Simulation summary

PET-OMat-S (machine-learned potential) gives Sn2Ge7Si3 (#156) (sheared by +1.5% between the [1-100] and [11-20] axes) a minimum optical phonon frequency ω_min at the Γ point (imaginary modes negative) of 34.68 cm⁻¹.

r2SCAN+rVV10 predicts that the Al-terminated Ti2AlN(0001) (211 MAX structure)/Ag(111) interface has a W_sep of 2.40 J/m^2, an interfacial work of adhesion (bounded above by 2γ of the metal) of 2.40 J/m^2, a θ_c of 20.1 ° and a separation between the metal and substrate slabs of 2.24 Å.

r²SCAN gives PdSrBaO4 (#107) an optical dielectric constant (real part, 633 nm) of 2.0 and a dielectric loss factor ε″ at 633 nm wavelength of 2.7.

r²SCAN gives Au2PtMg (#119) a volume per atom of 16.5 Å3/atom.

LAK predicts that L10 CoPt (P4/mmm) (+2.4% uniaxial strain along [110]) has a DOS within ~0.2 eV of E_F of 0.767 states/eV per atom, an avg. Fermi velocity v_F of 4.566 10⁵ m/s, a spin polarisation of the electronic states near the Fermi level of -64.62 %, a max. atomic spin moment m_s of 2.293 Bohr magnetons, a total energy per atom referenced to zero strain of -0.872 meV/atom and an applied uniaxial stress (σ > 0 for tension) of 0.331 GPa. In the lab, CoPt (P4/mmm) shows an ordered moment of 1.7 μB (for Co, on a powder).

r2SCAN with HSE06 band edges gives an O atom occupying a F lattice site in scheelite-type ZnSrF4 a double donor level (2+/+) below E_c of 6.52 eV, a donor level (+/0) above E_v of 1.78 eV, a donor level (+/0) below E_c of 5.82 eV, an acceptor level (0/−) above E_v of 3.52 eV and an acceptor level (0/−) below E_c of 4.08 eV.

r²SCAN gives TaTc (Pm-3m) an optical dielectric constant (real part, 633 nm) of 32 and a dielectric loss factor ε″ at 633 nm wavelength of 37.

r2SCAN with HSE06 band edges predicts that Li on Zn's site in MgZnS2 (Pmc21) has a no. of unpaired e⁻ (charge +1) of 0.00, a no. of unpaired e⁻ (charge 0) of 1 and a no. of unpaired e⁻ (charge -1) of 0.00.

r²SCAN predicts that a neutral Rb monovacancy in AgRb2Cl7 (#12) (40-atom simulation cell) has an average outward breathing displacement of the defect's nearest neighbours of 0.104 Å and a maximum atomic displacement in the host lattice of 0.251 Å.

r²SCAN gives Ga4As3N (P-43m) a hyperbolic bandwidth of 0.00 eV, a metric chroma (C*) of 7, a lightness L* of 61, an a* (+ red, − green) of 1, a CIE 1976 colour parameter b* of -7 and a planar-surface α_s of 70 %.

r2SCAN+rVV10 gives K2BaSnTe4 (I-42m) a hole eff. mass (ab plane) of 0.66 m_0 and a c-axis hole effective mass of 4.1 m_0.

r²SCAN gives CuZrSi2 (100) (#129) (terminated by CuZrSi2 over CuZrSi2) an electron work function of 4.41 eV.

HSE06+BSE gives antifluorite lithium oxide a binding energy E_bind of the lowest momentum-direct exciton of 0.960 eV, a lowest bright exciton energy of 6.109 eV and a RI at 589 nm (incl. excitons) of 1.817. When it is measured, the refractive index is 1.644 (at 589.3 nm, 293 K).

r2SCAN+rVV10 predicts that Sr2SeS (#123) has an electron band mass of 0.41 m_0.

HSE06 gives AlGa2N2P (100) (#44) (t_film = 8.5 Å) a mean distance to the closest neighbouring atom of 1.949 Å, an extent of the slab's atomic coordinates along the surface normal of 7.787 Å and a min. internuclear distance of 1.793 Å.

PBEsol predicts that Zn2MgSeTe2 (#156) has an electron band mass of 0.10 m_0.

r²SCAN predicts that the (110) surface of TiSi2O6 (C2/c) (ending in O over TiO, from the bulk band edges) has a surface electron affinity of 4.04 eV.

r2SCAN+U predicts that ZnNi2F6 (P42/mnm) (at 600 K) has a phonon frequency at 50% of cumulative κ_lat (grain size 100 nm) of 94 cm⁻¹ and a phonon frequency at 90% of cumulative κ_lat (grain size 100 nm) of 212 cm⁻¹.

HSE06 gives a neutral C-on-Si antisite (site 3 of 7) in Si13C (#44) (28-site supercell, μ_C at the C-rich limit) (remark: doubtful: it includes the strain energy of another functional's geometry) a formation energy E_f of 2.42 eV.

r2SCAN+rVV10 predicts that C8H4F3N (#14) has a nitrogen electric field gradient (V_zz) of -8.05 ×10²¹ V/m², a (V_xx − V_yy)/V_zz at the N site of 0.08, a modulus of the nitrogen nuclear quadrupole coupling e²Qq/h of 3.98 MHz and a highest-frequency N NQR line of 3.06 MHz.

r²SCAN gives Y2Au5Al8Si2 (Cmmm) a bare intraband plasma frequency ħω_p of 4.86 eV, a minimum Drude plasma frequency over polarization directions of 3.24 eV, a lowest-energy plasmon of 15.35 eV, a plasmonic quality factor −ε_1/ε_2 at 633 nm of 0.54, a solar absorptance α_s (opaque) of 37 % and a luminous transmittance of a 10 nm thick film of 43 %.

r2SCAN+rVV10 predicts that HfAs2S2 (#166) has a formation enthalpy of -1.07 eV/atom.

r2SCAN+rVV10 gives SnGa3LiP4 (11-20) (#156) an electron work function of 5.00 eV.

r²SCAN predicts that Zn2Ba2FrF9 (#160) has a formation enthalpy of -3.31 eV/atom.

r²SCAN predicts that AuCaGe (#44) has a volume per atom of 21.0 Å3/atom. Measurements on AuCaGe (Pnma) find a volume of 20.76 Å³/atom (diffraction).

HSE06 predicts that Zn2HgS3 (100) (#43) (terminated by S over HgZn2S, from the bulk band edges) has a surface electron affinity of 4.39 eV.

r²SCAN predicts that tungsten dinitride (#187) (-2.4% equibiaxial strain in (10-10)) has an ε_s of 12.9.

r²SCAN predicts that La4YMg3 (P4/mmm) has a mean Bader charge on lanthanum atoms of 0.50 e, a mean Bader charge on yttrium atoms of -0.16 e and a mean Bader charge on magnesium atoms of -0.61 e.

r2SCAN+rVV10 gives a-As28Sb8Te40Se24 (remark: a learned potential made the glass) a density of 5.23 g cm⁻³.

r²SCAN gives Dy2RuB6 (Pbam) a N_5d(E_F) of Dy in states/(eV·Dy atom) of 0.19, a N_4d(E_F) of Ru in states/(eV·Ru atom) of 0.14 and a N_2p(E_F) of B in states/(eV·B atom) of 0.033.

r²SCAN gives Zr4BS3 (#65) a volume per atom of 17.4 Å3/atom.

r2SCAN+DMFT at 600 K gives Ru5Sr6O18 (#148) (double counting: following, kelvin: 600) a minimum of the magnetic-ion character at the VBM and at the CBM (DMFT, 0 if gapless or if the gap is set by a wide band) of 0.00 %.